First-principles data

Within hybrid DFT (HSE06), Sr3Ge2As4 (space group P21/c, no. 14) is found to have a calculated least direct gap of 1.41 eV and a calculated band gap with spin-orbit coupling of 1.34 eV. Within DFT (r2SCAN), Ag2Ca2SiO5 (space group C2/m, no. 12) is found to have a calculated least direct gap of 1.52 eV. NiLiO2 (space group Cc, no. 9) was studied in r2SCAN+U, where its calculated least direct gap equals 0.87 eV. Experiment gives NiLiO2 (R-3m) a band gap of 0.4 eV (powder). RaSiH6 (space group R-3m, no. 166) was studied in hybrid DFT (HSE06), where its calculated least direct gap equals 3.84 eV, its calculated band gap with spin-orbit coupling equals 2.76 eV and its calculated least direct gap with spin-orbit coupling equals 3.83 eV. Within hybrid DFT (HSE06), HfCaBr6 (space group P-31m, no. 162) is found to have a calculated least direct gap of 3.88 eV and a calculated band gap with spin-orbit coupling of 3.85 eV. BaYbAgS3 (space group C2/m) was studied in hybrid DFT (HSE06), where its calculated least direct gap equals 1.03 eV. Cs2PbCdBr6 (space group Fm-3m) was studied in hybrid DFT (HSE06), where its calculated least direct gap equals 3.49 eV, its calculated band gap with spin-orbit coupling equals 2.40 eV and its calculated least direct gap with spin-orbit coupling equals 3.25 eV. wurtzite-derived BeSiN2 was studied in hybrid DFT (HSE06), where its calculated least direct gap equals 6.66 eV. NaCuF4 (space group P21/c) was studied in hybrid DFT (HSE06), where its calculated least direct gap equals 3.79 eV and its calculated band gap with spin-orbit coupling equals 3.71 eV. SnBi12O20 (space group I23, no. 197) was studied in GW (G0W0@r2SCAN), where its calculated least direct gap equals 4.15 eV, its quasiparticle weight at valence top equals 0.76, its quasiparticle weight at conduction bottom equals 0.82, its calculated band gap with spin-orbit coupling equals 3.45 eV and its calculated least direct gap with spin-orbit coupling equals 3.77 eV. Experimentally, SnBi12O20 (I23) has a band gap of 2.86 eV (powder, 295 K, diffuse reflectance). Within hybrid DFT (HSE06), C6H13N3O9S2 (space group P-1, no. 2) is found to have a calculated least direct gap of 4.51 eV and a calculated band gap with spin-orbit coupling of 4.51 eV. ZnCaS2 (space group Pmn21, no. 31) was studied in hybrid DFT (HSE06), where its calculated least direct gap equals 2.92 eV. CsLiCl2 (space group P4/nmm) was studied in r2SCAN0, where its calculated least direct gap equals 7.84 eV, its density equals 3.09 g/cm³ and its energy above competing phases equals 8 meV/atom. Within GW (G0W0@r2SCAN), HgCd2Se3 (space group Cc) is found to have a calculated least direct gap of 0.89 eV, a quasiparticle weight at valence top of 0.71, a quasiparticle weight at conduction bottom of 0.74, a calculated band gap with spin-orbit coupling of 0.78 eV and a calculated least direct gap with spin-orbit coupling of 0.78 eV. Within r2SCAN+rVV10, YSbS3 (space group P21/m) is found to have a calculated least direct gap of 1.08 eV and a calculated band gap with spin-orbit coupling of 0.97 eV. Mg2UBa2As4 (space group C2/m, no. 12) was studied in hybrid DFT (HSE06), where its calculated least direct gap equals 0.94 eV.